Ta2Ru5SnB2 (space group P4/mbm)
functional: r2SCAN
electron occupation of the 5p subshell per tin atom: 2.6
normalized first moment of the occupied Sn 5p projected density of states about E$_{F}$: -4.43 eV
electron occupation of the 2p subshell per boron atom: 2.4
normalized first moment of the occupied B 2p projected density of states about E$_{F}$: -4.68 eV

Ni$_{5}$GeSb (space group No. 123)
functional: r2SCAN
ħω_p: 4.05 eV
Fermi velocity v$_{F}$ (rms): 3.76 ×10⁵ m/s
bulk resistivity × electron mean free path: 12.3 ×10⁻¹⁶ Ω m²
minimum plasma frequency: 3.79 eV
maximum Drude plasma frequency: 4.51 eV
ρ × λ (best axis): 9.96 ×10⁻¹⁶ Ω m²

CoLi$_{8}$O$_{6}$ (space group No. 185)
functional: r2SCAN+U
energy above hull (E$_{hull}$): 26 meV/atom
crystallographic density D$_{x}$: 2.51 g/cm3

Sn$_{3}$PbTe$_{4}$ (space group No. 221)
functional: HSE06
calculated direct band gap: 0.21 eV

orthorhombic GeS (space group No. 62), under +1.8% shear between [010] and [001]
functional: HSE06
onset of the high-absorption region (α ≥ 10/μm): 2.570 eV
589 nm reflectivity: 32.84 %
index of refraction at 589 nm: 3.684
index of refraction at 193 nm: 2.108
extinction coefficient k at 193 nm: 2.749
experimental value: unstrained GeS (Pnma): refractive index 3.267 (at 589 nm)

monoclinic CuAl(001)/orthorhombic In$_{4}$Se$_{3}$(010) interface
functional: r2SCAN+rVV10 with HSE06 band edges
remark: this method failed a lab check: a barrier's change between two metals on one substrate
n-SBH: 0.14 eV
p-SBH: 0.48 eV

Mn$_{3}$LaBa$_{4}$O$_{12}$ (space group No. 166)
functional: r2SCAN+U
crystallographic density D$_{x}$: 5.95 g/cm3

InBr$_{3}$ (space group No. 12)
functional: r2SCAN+rVV10
cell volume per atom: 30.9 Å³/atom
experimental value: volume 30.33 Å³/atom (diffraction)